cubic Os$_{4}$CeP$_{12}$ [Im-3] by revTPSS -> ΔE$_{f}$ -0.61 eV atom⁻¹
tetragonal MgBa$_{2}$Ge$_{2}$O$_{7}$ [P-42$_{1}$m] by a hybrid's calculation of manganese's light (HSE06 ΔSCF on r2SCAN+U's structure, scaled to measurement) -> Mn²⁺ photoluminescence (PL) energy 2.306 eV
triclinic Al$_{2}$MgTe$_{3}$Se [P1] by r2SCAN+rVV10 and r2SCAN (remark: signs depend on the cell's orientation) -> piezoelectric stress coefficient e$_{11}$ 0.00 C/m2, piezoelectric stress coefficient e$_{12}$ -0.01 C/m2, piezoelectric stress coefficient e$_{13}$ -0.01 C/m2, piezoelectric stress coefficient e$_{14}$ -0.11 C/m2, piezoelectric stress coefficient e$_{15}$ 0.01 C/m2, piezoelectric stress coefficient e$_{16}$ 0.00 C/m2
Ba4RhO2 [Cmcm] by r2SCAN+rVV10 -> barium 5p occupation number per atom 5.9, DOS-weighted average of E − E$_{F}$ over occupied Ba 5p states -14.01 eV, rhodium 4d occupation number per atom 9.0, DOS-weighted average of E − E$_{F}$ over occupied Rh 4d states -1.98 eV, oxygen 2p occupation number per atom 5.3, DOS-weighted average of E − E$_{F}$ over occupied O 2p states -3.81 eV
triclinic C$_{16}$H$_{17}$ClO [P-1] by r2SCAN+rVV10 shifted to the HSE06 gap -> principal refractive index at 589 nm (35° from b) 1.60, refractive index at 589 nm at 40° to the c axis 1.82, RI at 589 nm (vibration direction 48° from a) 2.04
Heusler AlVNi$_{2}$(211) surface, spin polarisation off by r²SCAN -> γ$_{surf}$ 2.38 J m-2
monoclinic Ni$_{5}$Y$_{2}$B$_{4}$ [C2/m] by r²SCAN -> Bader partial charge averaged over Y sites 1.76 e, Bader partial charge averaged over Ni sites -0.29 e, Bader partial charge averaged over B sites -0.52 e
tetragonal Pt$_{4}$NbCa$_{2}$Ge$_{3}$ [P-4m2] by r²SCAN -> interband contribution to ε$_{2}$ at 3 eV 9.7, interband contribution to ε$_{2}$ at 5 eV 9.3
monoclinic V$_{2}$O$_{5}$ [C2/m] by r2SCAN+D4 -> ΔE$_{f}$ -2.50 eV atom⁻¹; vs measured: V2O5 (Pmmn): formation enthalpy = -1550.2 kJ/mol (298 K)
tetragonal WTa$_{2}$Sb [P4$_{2}$/mmc] by r2SCAN+rVV10 -> shear modulus 114 GPa, Young's modulus (Y) 293 GPa
orthorhombic ordered Cd$_{0.25}$Hg$_{0.75}$Te [Pmn2$_{1}$] by r²SCAN -> ΔE$_{f}$ -0.28 eV atom⁻¹
orthorhombic SnCaBa [Pnma] by r²SCAN -> r2SCAN-calculated gap in the absence of spin-orbit effects 0.51 eV
BeMg3SeTeS2 [Cm], +1.6% [010] uniaxial strain, lateral dimensions fixed by GGA-PBEsol -> lowest zone-centre optic mode frequency (negative when imaginary) 59.36 cm^-1, average ε$_{∞}$ 5.101, long-wavelength refractive index n$_{∞}$ averaged over polarisation directions 2.259
cubic indium phosphide (110) with a C-type gadolinium oxide (110) overlayer by r2SCAN+rVV10 -> work of interfacial separation 0.770 J m-2, minimum interfacial distance 2.13 Å, interface dipole potential -1.90 eV
monoclinic IrLa$_{2}$CaO$_{6}$ [P2$_{1}$/c] by r²SCAN -> B/G ratio 2.92, longitudinal sound velocity 5.53 km/s, transverse sound velocity 2.68 km/s, average sound speed v$_{avg}$ 3.01 km/s, Debye temp. 374 K, minimum lattice thermal conductivity 1.1 W m⁻¹ K⁻¹
tetragonal RhSc$_{2}$Mg [P4/mmm], at the lattice parameters of MgSc$_{2}$Co by LDA (remark: doubtful) -> mean magnitude of the group velocity on the Fermi surface 2.882 10⁵ m/s
monoclinic Rb$_{4}$GeSiS$_{6}$ [Cm] by r2SCAN+rVV10 -> conduction-band effective mass at 21° from [101] 0.92 m_0, effective mass of electrons along the crystallographic b axis 0.95 m_0, m$_{e}$* along [10−1] 4.6 m_0
orthorhombic Ru$_{5}$Nb$_{2}$ZrB$_{2}$ [Cmmm] by r²SCAN -> small-sphere absorption in water over the 400–700 nm range 6.2 μm²/μm³, small-sphere absorption in water over the 700–1350 nm range 1.7 μm²/μm³
In$_{0.1875}$Al$_{0.8125}$N–In$_{0.0625}$Al$_{0.5}$Ga$_{0.4375}$N heterointerface on GaN(0001) by HSE06+SOC -> calculated bandgap of In$_{0.0625}$Al$_{0.5}$Ga$_{0.4375}$N 3.799 eV
SrSn2O3 [Pcca] by r2SCAN+rVV10 -> exfoliation energy 16.7 meV/Å^2
tetragonal Co$_{2}$WGeSi$_{2}$ [P4mm] by PET-OMat-S (machine-learned potential) -> lowest zone-centre optic mode frequency (negative when imaginary) 65.17 cm^-1
tetragonal NbZrO$_{4}$ [P-42$_{1}$m] by r2SCAN+DMFT at 600 K -> spectral weight on magnetic ions normalised to the total at the poorer edge of the DMFT energy gap, assigned 0 if there is no gap or a broad band sets it 0.00 %
orthorhombic AlCrHf [Imma] by r²SCAN -> total magnetic moment per atom 0.00 Bohr magnetons per atom
K2Ce2NpS6 [C2/m] by r2SCAN+rVV10 -> elastic modulus c$_{44}$ 16.0 GPa, elastic modulus c$_{55}$ 16.5 GPa, elastic modulus c$_{66}$ 28.7 GPa, elastic modulus c$_{15}$ -6.4 GPa, elastic modulus c$_{25}$ 5.1 GPa, elastic modulus c$_{35}$ -1.2 GPa